Formula  Space group  System  experiment  Theory  Isotropic aggregate VP [km/s]  Polycrystalline transverse sound velocity [km/s]  Debye temperature from elastic constants [K]
YPtBi  F-43m  -  Debye temperature 222 K (single crystal, calorimetric, relaxation calorimetry)  PET-OMAD-S (machine-learned potential)  3.682  2.009  229.8
Li2IrGa  #216  -  -  PET-OMAD-S (machine-learned potential)  4.172  2.109  299.8
MgZnO2  #123  biaxial ε∥ = +1.2%, (001) plane  -  PBEsol  7.390  4.188  650.7
TiVCN  #156  -  -  PBEsol  9.338  5.211  821.1
CsCl-type RuSi  -  -  -  PET-OMAD-S (machine-learned potential)  6.784  3.610  520.1
La3YN  Pm-3m  -  -  MACE-MPA-0 (machine-learned potential)  3.772  2.156  233.2
2H-Si  -  -  Si (Fd-3m): longitudinal speed of sound 8.97 km/s, transverse speed of sound 5.4 km/s, Debye temperature 640 K (bulk value)  PBEsol  8.659  5.097  619.0
ScAu2Mg  #225  -  -  PET-OMAD-S (machine-learned potential)  3.772  1.895  241.7